{"formula": "Fe2CoP6", "sg": "P-1", "xc": "DFT (r2SCAN)", "maximum on-site magnetic moment [μB]": 0.71, "spontaneous magnetization [T]": 0.00}
{"formula": "potassium lutetium sulfide", "sg": "R-3m", "xc": "DFT (r2SCAN)", "vib. free energy (50 K) [meV/atom]": 32, "vib. free energy (100 K) [meV/atom]": 28, "vib. free energy (200 K) [meV/atom]": 9, "vib. free energy (298 K) [meV/atom]": -20, "vib. free energy (600 K) [meV/atom]": -153, "vib. free energy (1000 K) [meV/atom]": -388}
{"formula": "HfCuGe2", "sg": "P4/nmm", "xc": "PBEsol + SOC", "electron-phonon coupling parameter λ_ep": 0.42, "share of the total EPC constant due to the three lowest-frequency phonon branches [%]": 16, "superconducting T_c [K]": 0.42, "anisotropic superconducting transition temperature [K]": 0.49, "T_c^McMillan [K]": 0.48, "Allen–Dynes T_c [K]": 0.48, "expt.": "superconducting temperature 0.6 K"}
{"formula": "Ca4Al6O12S", "sg": "I-43m", "case": "holes", "xc": "HSE06 + SOC", "remark": "The holes are so heavy that they may hop rather than move in bands, which the calculation assumes", "Seebeck coefficient at 600 K and a carrier concentration of 1e+18 cm⁻³ [uV/K]": 823, "Seebeck coefficient at 600 K and a carrier concentration of 1e+19 cm⁻³ [uV/K]": 624, "Seebeck coefficient at 600 K and a carrier concentration of 1e+20 cm⁻³ [uV/K]": 425, "Seebeck coefficient at 600 K and a carrier concentration of 1e+21 cm⁻³ [uV/K]": 222}
{"formula": "Ca2TiO4", "sg": "Fddd", "xc": "DFT (r2SCAN)", "effective hole mass parallel to a [m_0]": 2.8, "m_h* along c [m_0]": 3.2, "m*_h,b [m_0]": 4.1}
{"formula": "CrMoSe2S2", "sg": "P-6m2", "case": "at 600 kelvin", "xc": "r²SCAN+rVV10", "median speed of the phonons responsible for heat conduction along the hardest heat-flow direction [km s⁻¹]": 1.4, "median lifetime of heat-carrying phonons along the direction of lowest thermal conductivity [ps]": 39}
{"formula": "Ti4Bi2P", "sg": "I4/mcm", "xc": "DFT (r2SCAN)", "elastic constant C11 [GPa]": 156, "elastic constant C12 [GPa]": 46.5, "elastic constant C13 [GPa]": 56.3, "elastic constant C33 [GPa]": 190, "elastic constant C44 [GPa]": 50.6, "elastic constant C66 [GPa]": 54.0}
{"formula": "Li2Pd6B", "sg": "P4/mmm", "xc": "DFT (r2SCAN)", "volume per atom [Å^3/atom]": 14}
{"formula": "La3PdZn2", "sg": "P4/mmm", "xc": "DFT (r2SCAN)", "Zn quadrupolar coupling magnitude [MHz]": 2.46, "maximum zinc nuclear quadrupole resonance (NQR) frequency [MHz]": 0.738}
{"formula": "CsPu2F8", "sg": "C2/m", "xc": "r²SCAN+U", "unscreened plasma frequency [eV]": 0.18, "Fermi-surface rms average of v_F [×10⁵ m/s]": 0.18, "bulk resistivity × electron mean free path [×10⁻¹⁶ Ω m²]": 327, "min. plasma freq. [eV]": 0.04, "maximum plasma frequency [eV]": 0.30, "resistivity scaling figure of merit ρλ for the best axis [×10⁻¹⁶ Ω m²]": 133}
{"formula": "Sr2P2O7", "sg": "C2/m", "case": "(110) surface, 11.4 Å film", "xc": "r²SCAN+D3(BJ)-ATM", "theoretical lowest direct band-gap energy E_dir [eV]": 5.163}
{"formula": "CuSbS3", "sg": "R-3", "xc": "DFT (r2SCAN)", "bandgap (r2SCAN, SOC not included) [eV]": 0.30}